hybrid DFT (HSE06) run on CdVO3 [#62] finished: a = 14.33 Å, unit-cell edge length b = 3.566 Å, unit-cell edge length c = 5.285 Å; vs experiment: a = 14.301, b = 3.598, c = 5.204 Å (diffraction, on the paper's own axes)
DFT (r2SCAN) run on amorphous Si91Zr9 oxide (remark: a learned potential made the glass) finished: static relative permittivity ε_r = 4.42
r2SCAN+SOC run on ordered Mg0.5Cd0.5SiAs2 [#82], electron transport finished: peak thermoelectric power factor per relaxation time at 300 K = 14 ×10¹⁰ W/(m K² s), peak thermoelectric power factor per relaxation time at 600 K = 43 ×10¹⁰ W/(m K² s), peak thermoelectric power factor per relaxation time at 900 K = 80 ×10¹⁰ W/(m K² s)
DFT (r2SCAN) run on CoNi2Sn2 [#62] finished: ρ = 9.19 g cm⁻³, decomposition energy ΔE_d (compound minus competing phases) = 74 meV per atom, cohesive energy = 4.17 eV atom⁻¹, density of states at the Fermi level = 0.37 per eV per atom
r2SCAN+D3(BJ) run on fcc argon [#225] finished: volume = 37.1 A^3/atom
DFT (r2SCAN) run on Ba3Al11 [Immm] finished: Fermi-level DOS projected onto Ba 5d orbitals (per eV per Ba atom) = 0.56, Fermi-level DOS projected onto Al 3p orbitals (per eV per Al atom) = 0.30
DFT (r2SCAN) run on MgTeO4 [#60] finished: energy above the convex hull = 35 meV per atom, cohesive energy = 4.30 eV atom⁻¹, ρ = 5.25 g cm⁻³, formation energy E_f calculated with spin–orbit coupling (SOC) = -1.729 eV atom⁻¹
r2SCAN+rVV10 run on ordered Mg0.75Zn0.25Te [#215] finished: elastic stiffness constant C11 = 53.8 GPa, elastic stiffness constant C12 = 35.3 GPa, elastic stiffness constant C44 = 20.9 GPa
DFT (r2SCAN) run on cobalt distannide [#140] finished: bulk modulus = 105 GPa
DFT (r2SCAN) run on CaScPd [P4/nmm] finished: volume = 25.1 A^3/atom
r2SCAN+SOC run on K2PdCl4 [P4/mmm], holes finished: Seebeck coefficient α for a doping density of 1e+18/cm³ at 900 K = 796 uV/K, Seebeck coefficient α for a doping density of 1e+19/cm³ at 900 K = 605 uV/K, Seebeck coefficient α for a doping density of 1e+20/cm³ at 900 K = 406 uV/K, Seebeck coefficient α for a doping density of 1e+21/cm³ at 900 K = 206 uV/K
DFT-PBEsol run on Nb2Ru6B [Fm-3m], (111) surface, 4.5 Å film finished: electronic DOS in a window of about ±0.2 eV centered on the Fermi energy = 1.415 states/eV per atom
hybrid DFT (HSE06) run on GaAlSTeSe [#1], (100) plane strained biaxially by -1.5% finished: computed E_g^dir = 2.861 eV, median energy of optical transitions = 6.073 eV
DFT (r2SCAN) run on Nb3Fe [#223] finished: shear modulus G = 74.6 GPa, Young's modulus = 196 GPa, Poisson's ratio σ = 0.31, ρ = 8.37 g cm⁻³, K = 172 GPa, A^U = 0.78
rVV10 run on Co4S3OCl4 [#156] finished: bulk modulus = 44 GPa
MACE-MPA-0 (machine-learned potential) run on ordered YSc0.75In0.25N2 [#160], neutral nitrogen vacancy (V_N) (site 5 of 8), 48-atom simulation cell, with respect to the elemental phases finished: energy of formation = 3.03 eV
DFT (r2SCAN) run on La4RhAgAu2 [#166] finished: number of electrons in occupied 4d states per Ag atom = 9.8, mean energy of the filled silver 4d states measured from the Fermi level = -4.97 eV, number of electrons in occupied 5d states per Au atom = 9.5, mean energy of the filled gold 5d states measured from the Fermi level = -4.94 eV
DFT (r2SCAN) run on La12SnSi6 [#204] finished: number of electrons in occupied 5d states per La atom = 2.2, mean energy of the filled lanthanum 5d states measured from the Fermi level = -1.59 eV, number of electrons in occupied 4f states per La atom = 0.1, mean energy of the filled lanthanum 4f states measured from the Fermi level = -1.47 eV, number of electrons in occupied 5s states per Sn atom = 1.4, mean energy of the filled tin 5s states measured from the Fermi level = -7.15 eV
DFT (r2SCAN) run on SbO(AsO4) [#15], absolute temperature 600 K finished: wavenumber below which vibrational modes carry 50% of the heat current = 63 1/cm, wavenumber below which vibrational modes carry 90% of the heat current = 194 1/cm
DFT (r2SCAN) run on ordered Ta0.5Nb1.5P3O12 [#146] finished: computed smallest direct gap = 0.22 eV, computed band gap with SOC = 0.19 eV
DFT (r2SCAN) run on Mg2NiRuGe2 [Ibam] finished: number of electrons in occupied 4p states per Ge atom = 3.5, mean energy of the filled germanium 4p states measured from the Fermi level = -3.48 eV
DFT (r2SCAN) run on La2Sc2Ge2O [#139] finished: electric field gradient (EFG) V_zz at lanthanum nuclei = 5.19 ×10²¹ V/m², EFG asymmetry parameter η at the La site = 0.00, La quadrupolar coupling constant C_Q (absolute value) = 25.9 MHz, position of the highest-frequency peak in the lanthanum NQR spectrum = 5.54 MHz, electric field gradient (EFG) V_zz at scandium nuclei = -2.64 ×10²¹ V/m², EFG asymmetry parameter η at the Sc site = 0.01
hybrid DFT (HSE06) run on Ta3AlC2 [#194] (remark: without LO-TO splitting) finished: highest optical phonon frequency at Γ = 724 1/cm
PET-MAD-S 1.6 (machine-learned potential) run on V5MnSi2 [P-4m2], +0.75% uniaxial strain along [001] finished: ΔE vs. the undeformed cell = 0.571 meV per atom, applied uniaxial stress (σ > 0 for tension) = 1.907 GPa